First-principles data

r2SCAN+U predicts that VCoCa2O6 (space group P2_1/m) has an average volume per atom of 10.8 Å³ per atom. r2SCAN meta-GGA predicts that CoCa3N3 (space group P6_3/m) has an average volume per atom of 15.8 Å³ per atom. HSE06 hybrid DFT predicts that UBC (space group Cmcm) has an average volume per atom of 11.4 Å³ per atom. PET-MAD-S 1.6 (machine-learned potential) predicts that Pt6AlGa (space group R-3m) (2 + 2 superlattice) has an average volume per atom of 14.9 Å³ per atom. r2SCAN+rVV10 predicts that La2Ir2Te (space group P63/mmc) has an average volume per atom of 27.3 Å³ per atom. r2SCAN meta-GGA predicts that ZnSnSe2 (space group Cm) has an average volume per atom of 28.2 Å³ per atom. r2SCAN meta-GGA predicts that V4InSe8 (space group F-43m) has an average volume per atom of 22.3 Å³ per atom. HSE06 hybrid DFT predicts that Ag5Pd (space group R32) has an average volume per atom of 17.2 Å³ per atom. r2SCAN meta-GGA gives ordered Ba0.5Sr0.5In2O4 (space group Pm) an average volume per atom of 15.3 Å³ per atom. When Be2SiO4 (R-3) is measured, the volume is 8.85 Å³/atom (diffraction). r2SCAN meta-GGA predicts that phenacite (Be2SiO4) has an average volume per atom of 8.8 Å³ per atom. r2SCAN meta-GGA predicts that Tl3LaO6 (space group P21/m) has an average volume per atom of 14.4 Å³ per atom. DFT (PBEsol) gives ordered Mg0.2Hg0.8Se (space group I-4m2) an average volume per atom of 28.3 Å³ per atom. PET-OMat-S (machine-learned potential) predicts that GaFe5 (space group P4/mmm) has an average volume per atom of 11.9 Å³ per atom. DFT (PBEsol) predicts that ordered PbGe3.5Si0.5 (space group Imm2) has an average volume per atom of 25.7 Å³ per atom. r2SCAN meta-GGA predicts that Cu4Se3 (space group Fd-3m) has an average volume per atom of 18.8 Å³ per atom. HSE06 hybrid DFT gives GaHg3Sr (space group I4mm) (uniaxial strain ε = -1.5% along [100]) an average volume per atom of 25.5 Å³ per atom. r2SCAN+rVV10 gives Ac2NdTl3Te6 (space group C2/m) an average volume per atom of 38.4 Å³ per atom. r2SCAN meta-GGA gives Cd2FeHgTe4 (space group Pmm2) an average volume per atom of 33.4 Å³ per atom. DFT (PBEsol) predicts that TiZrSb (space group P4/nmm) has an average volume per atom of 19.9 Å³ per atom. r2SCAN meta-GGA predicts that Al2CuPd (space group P4/mmm) has an average volume per atom of 13.6 Å³ per atom. r2SCAN+U predicts that CrNiRbF6 (space group P312) has an average volume per atom of 16.1 Å³ per atom. r2SCAN meta-GGA predicts that PtTiSi (space group P2_1/m) has an average volume per atom of 14.8 Å³ per atom. r2SCAN meta-GGA predicts that CaLu3AlSiO9 (space group P21/c) has an average volume per atom of 13.0 Å³ per atom. DFT (PBEsol) gives ordered Mg1.5Zn0.5PbS2Se (space group P1) ((001)-plane biaxial strain: +0.75%) an average volume per atom of 26.1 Å³ per atom. r2SCAN meta-GGA gives TiRu4Mo3 (space group I4/mmm) an average volume per atom of 14.7 Å³ per atom. r2SCAN+rVV10 gives SnTeO4F2 (space group P2_1) (non-spin-polarized) an average volume per atom of 12.1 Å³ per atom. r2SCAN meta-GGA gives Cr2C (space group P-3m1) an average volume per atom of 10.1 Å³ per atom. r2SCAN+rVV10 gives ordered Nb0.5Ta0.5Mo2 (space group Cmmm) an average volume per atom of 16.2 Å³ per atom. r2SCAN meta-GGA gives BaB3C2N (space group Cmcm) an average volume per atom of 13.5 Å³ per atom. r2SCAN+rVV10 predicts that Pu2Cs3Cl8 (space group P-1) has an average volume per atom of 35.0 Å³ per atom. GFN1-xTB (tight binding) gives ordered Ga0.2Al0.8P (space group I-4) an average volume per atom of 21.6 Å³ per atom. r2SCAN meta-GGA gives GaPbIO6 (space group P312) an average volume per atom of 13.9 Å³ per atom.